- YbZrAs2 (space group R-3m): r2SCAN meta-GGA magnitude of the As quadrupole coupling constant 5.21 MHz, maximum arsenic nuclear quadrupole resonance (NQR) frequency 2.60 MHz
- SrHfSiO5 (space group C2/c), conduction electrons: HSE06 + SOC peak relaxation-time-normalized power factor at 300 K 3.5 ×10¹⁰ W/(m K² s), peak relaxation-time-normalized power factor at 600 K 11 ×10¹⁰ W/(m K² s), peak relaxation-time-normalized power factor at 900 K 20 ×10¹⁰ W/(m K² s)
- La6CoRh (space group R-3): r2SCAN meta-GGA partial DOS of La 5d states at EF per eV and La atom 0.92, partial DOS of La 4f states at EF per eV and La atom 0.094, partial DOS of Co 3d states at EF per eV and Co atom 0.32, partial DOS of Rh 4d states at EF per eV and Rh atom 0.18
- Hf2TiGeO8 (space group Cmmm): r2SCAN meta-GGA theoretical minimum vertical band gap 2.151 eV
- Bi2Te3 (space group C2/m): rev-vdW-DF2 net spin moment 0.00 μB per atom
- TaAg5Zn4 (space group P4/mmm): MACE-MPA-0 (machine-learned potential) V/N 16.3 Å3/atom
- Sr3RhAu (space group P2_1/c): r2SCAN meta-GGA plasma frequency 1.69 eV, square root of the mean-square Fermi velocity 2.97 ×10⁵ m/s, ρλ 54.2 ×10⁻¹⁶ Ω m², lowest plasma frequency ωp 1.53 eV, largest principal plasma frequency 1.79 eV, ρ × λ (best axis) 48.6 ×10⁻¹⁶ Ω m²
- RbCaAs (space group P4/nmm), conduction electrons: r2SCAN + SOC maximum S²σ/τ at 300 K for abs(S) ≥ 100 μV/K 2.1 ×10¹⁰ W/(m K² s), maximum S²σ/τ at 600 K for abs(S) ≥ 100 μV/K 5.9 ×10¹⁰ W/(m K² s), maximum S²σ/τ at 900 K for abs(S) ≥ 100 μV/K 26 ×10¹⁰ W/(m K² s)
- CrC (space group Fm-3m), -0.8% biaxial strain in the (110) plane: optB88-vdW net spin moment 0.68 μB per atom
- ordered Cd0.5Mg0.5S (space group Pmn2_1): HSEsol theoretical band gap 2.87 eV
- C21H25NO6 (space group P1): r2SCAN+rVV10 average net Bader charge per C atom 0.31 e, average net Bader charge per H atom 0.07 e, average net Bader charge per O atom -1.19 e, average net Bader charge per N atom -1.28 e
- B2 AuZn(100) (space group Pm-3m), outermost layer half a plane of Au, subsurface Zn: r2SCAN meta-GGA azimuthally averaged tensile surface stress 1.5 N/m
- Zr3CuN (space group Cmcm), neutral N monovacancy, in the nitrogen-rich limit: r2SCAN meta-GGA defect formation energy 4.74 eV
- Lu2NiGe6(110) (space group C2/m), spin polarization neglected: r2SCAN+rVV10 γ_surf 1.47 J/m²
- ScHfCo2 (space group P4/mmm): r2SCAN meta-GGA Sc magnetic moment -0.30 μB, Hf magnetic moment -0.25 μB, Co magnetic moment 1.23 μB
- Nb2Ni7 (space group C2/m), (001) surface, no spin: r2SCAN meta-GGA γ_surf 2.57 J/m²
- Al2Ge2O7 (space group C2/c): r2SCAN meta-GGA αa (300 K) 3.4 ppm/°C, b-axis CTE at 300 K 3.1 ppm/°C, αc(300 K) 2.5 ppm/°C
- MgAl2Se2S2 (space group R-3m), Al vacancy: the study of a defect in DD-RSH-CAM (with r2SCAN+rVV10's lattice and size correction) DD-RSH-CAM donor transition level below the conduction band minimum 2.40 eV, defect acceptor level above the VBM (DD-RSH-CAM) 1.60 eV, deepest defect level from the nearest band edge (DD-RSH-CAM) 1.60 eV
- SrSnO3 (space group Imma): r2SCAN meta-GGA theoretical band gap 2.56 eV [lab value: SrSnO3 (Pnma): band gap = 3.93 eV]
- K2LiSbI6 (space group R3): r2SCAN+rVV10 magnitude of the Sb quadrupole coupling constant 0.294 MHz, maximum antimony nuclear quadrupole resonance (NQR) frequency 0.088 MHz
- Sr2Mg2Sb3 (space group C2/m): HSE06 hybrid DFT theoretical band gap 0.78 eV
- SnSiS3 (space group P2_1/c), absolute temperature 300 K: r2SCAN+rVV10 median group velocity of heat-carrying phonons along the direction of lowest thermal conductivity 1.3 km s⁻¹, median lifetime of heat-carrying phonons along the direction of lowest thermal conductivity 27 ps
- Sc6Pd5Au (space group Cmmm): r2SCAN meta-GGA plasma frequency 6.09 eV, square root of the mean-square Fermi velocity 6.42 ×10⁵ m/s, ρλ 8.74 ×10⁻¹⁶ Ω m², lowest plasma frequency ωp 5.99 eV, largest principal plasma frequency 6.24 eV, ρ × λ (best axis) 8.38 ×10⁻¹⁶ Ω m²
- MgIn8 (space group I4/mmm): PET-OMat-S (machine-learned potential) bulk modulus K 37 GPa
- Zr4AsSe5 (space group C2/m), (001) biaxial strain, ε = -1.2%: r2SCAN meta-GGA V/N 23.4 Å3/atom
- Zn2PtO4 (space group Imma): r2SCAN meta-GGA average net Bader charge per Zn atom 1.35 e, average net Bader charge per Pt atom 1.59 e, average net Bader charge per O atom -1.07 e
- Mg14AgIn (space group P4/mmm): r2SCAN meta-GGA C11 70.0 GPa, C12 18.3 GPa, C13 41.2 GPa, C33 45.1 GPa, C44 30.9 GPa, C66 18.7 GPa
- high tridymite (SiO2), [11-20]–[0001] shear strain: +2.25%: HSE06 hybrid DFT theoretical minimum vertical band gap 7.181 eV, elastic strain energy 1.315 meV atom⁻¹, τ_shear 1.110 GPa [lab value: unstrained SiO2 (P42/mnm): optical gap = 8.75 eV (single crystal, 290 K, optical absorption threshold)]
- Tl3CeSb2S6 (space group C2/m): r2SCAN+rVV10 Sb 5s PDOS per atom integrated over occupied states 1.9, mean energy of the filled antimony 5s states measured from the Fermi level -8.88 eV, Sb 5p PDOS per atom integrated over occupied states 2.2, S 3p PDOS per atom integrated over occupied states 4.6, mean energy of the filled sulfur 3p states measured from the Fermi level -3.55 eV
- K2CdPt2O6 (space group C2/m): r2SCAN meta-GGA C46 12.4 GPa
- α2-Ti3Ga: r2SCAN meta-GGA ε′(633 nm) 4.0, dielectric loss factor ε″ at 633 nm wavelength 24
- CsNbO3 (space group R3m): HSE06+BSE binding energy Eb of the lowest-energy direct exciton 1.462 eV, optical gap (lowest bright exciton) 3.990 eV, index of refraction n at a wavelength of 589 nm accounting for electron-hole attraction 2.137